Substitutional Pm on the Ag site in 3R-silver indium oxide was studied in r²SCAN with HSE06 band edges (remark: further charges may be stable; 4f levels left out), where its transition level above valence band (+2/+1) equals 1.37 eV, its transition level below conduction band (+2/+1) equals 0.25 eV, its transition level above valence band (+1/0) equals 1.56 eV and its transition level below conduction band (+1/0) equals 0.06 eV.
Within HSE06+D3(BJ), t-elemental selenium (+3% strain applied along the [0001] axis) is found to have a calculated smallest direct gap of 1.236 eV. In the lab, unstrained Se (P3221) shows a smallest direct gap of 1.95 eV (at an unstated temperature).
Within r2SCAN meta-GGA, La3PdSi2 [Pnma] is found to have an elastic constant (C11) of 94.4 GPa, an elastic constant (C12) of 41.4 GPa, an elastic constant (C13) of 43.4 GPa, an elastic constant (C22) of 116 GPa, an elastic constant (C23) of 39.3 GPa and an elastic constant (C33) of 64.8 GPa.
Au3 Ir2 Ti3 [P-62m, hexagonal] was studied in r2SCAN meta-GGA, where its absorption of a small sphere in water (400 to 700 nm) equals 11 μm²/μm³ and its absorption of a small sphere in water (700 to 1350 nm) equals 4.3 μm²/μm³.